Computed values

Calculations on Ca₂CuO₂Cl₂ (No. 139) (at 300 kelvin) with r²SCAN yield a frequency below which heat is carried (50%) of 82 cm-1 and a frequency below which heat is carried (90%) of 318 cm-1.

Calculations on Ca₃CoMnO₆ (No. 15) with r2SCAN+U yield a volume of 11.5 Å³ per atom. As measured, Ca3CoMnO6 (R-3c) has a volume of 11.58 Å³/atom (diffraction).